orthorhombic ZrCrInS3 (Cmcm) by r2SCAN -> elastic tensor component C44 20.3 GPa, elastic tensor component C55 31.0 GPa, elastic tensor component C66 13.9 GPa
orthorhombic Co2C (dicobalt carbide) (Pnnm), -1.2% uniaxial strain along [100] by MACE-MPA-0 (machine-learned potential) (remark: without LO-TO splitting) -> highest phonon wavenumber at q = 0 (without LO–TO splitting) 502 cm-1
monoclinic SnCdCu2SeS3 (Cm), conduction electrons by HSE06 + spin-orbit coupling -> Seebeck coefficient (1e+18 cm⁻³ doping, 900 K) -392 μV/K, Seebeck coefficient (1e+19 cm⁻³ doping, 900 K) -209 μV/K, Seebeck coefficient (1e+20 cm⁻³ doping, 900 K) -83 μV/K
triclinic Sr2P2S6·10H2O (P-1) by r²SCAN+rVV10 -> volume 11.5 Å3/atom [lab value: volume = 11.92 Å³/atom (223 K, diffraction)]